r2SCAN run on tetragonal K3PaF8 [I4/mmm] finished: heat of formation = -3.7 eV atom⁻¹
r2SCAN+rVV10 run on trigonal CsPbScI6 [P312] finished: heat of formation = -1.2 eV atom⁻¹
r2SCAN run on scheelite-type ytterbium phosphate finished: heat of formation = -3.0 eV atom⁻¹; vs measured: YbPO4 (I41/amd): formation enthalpy -1937 kJ/mol (powder, 298 K, oxide-melt drop solution calorimetry)
r2SCAN run on Sr2CuPuS5 [Cmc21] finished: heat of formation = -1.7 eV atom⁻¹
LDA run on rhombohedral ordered HfSi1.5Ge2.5 [R3m] (remark: doubtful: it includes the strain energy of another functional's geometry) finished: heat of formation = 0.3 eV atom⁻¹
r2SCAN run on trigonal Ba2TiSiO6 [P-3m1] finished: heat of formation = -3.1 eV atom⁻¹
HSE06 run on PdAu6Ga [I4/mmm] finished: heat of formation = -0.2 eV atom⁻¹
PBEsol run on trigonal MgYAu2Zn2 [P-3m1] finished: heat of formation = -0.6 eV atom⁻¹
r2SCAN run on tetragonal Nb5Cr4Ru [P4/mmm] finished: heat of formation = 0.0 eV atom⁻¹
r2SCAN+U run on monoclinic Na2UMoO6 [P2_1/c] finished: heat of formation = -2.5 eV atom⁻¹
vdW-DF-cx run on orthorhombic SrYAuS3 [Cmcm] finished: heat of formation = -1.8 eV atom⁻¹
r2SCAN+rVV10 run on triclinic Au2O3Se3S [P1] finished: heat of formation = -0.6 eV atom⁻¹
r2SCAN run on Lu2CN [P4/mmm] finished: heat of formation = -1.1 eV atom⁻¹
r2SCAN run on HfZr2NiRu2Al3 [Amm2] finished: heat of formation = -0.7 eV atom⁻¹
PET-MAD-S 1.6+D3(BJ) (machine-learned potential) run on trigonal silver hexafluorotitanate [P-31m] finished: heat of formation = -2.6 eV atom⁻¹
r2SCAN run on tetragonal Ca2Rh4InAs3 [P-4m2] finished: heat of formation = -0.8 eV atom⁻¹